First-principles data

With DFT (PBEsol), we obtain for Nb2Te2S [C2/m, #12] a mean atomic volume of 21.4 Å³/atom. Calculations on Sr3Fe2Cu2As4 [P2/c] with r2SCAN meta-GGA yield a mean atomic volume of 21.9 Å³/atom. Measurements on CaMn2O4 (Pbcm) find a volume of 10.82 Å³/atom (20 K, diffraction). Calculations on CaMn2O4 [Fddd, #70] with r2SCAN+U yield a mean atomic volume of 11.8 Å³/atom. With r2SCAN+rVV10, we obtain for silver hexachloroplatinate(IV) [R-3, #148] a mean atomic volume of 22.1 Å³/atom.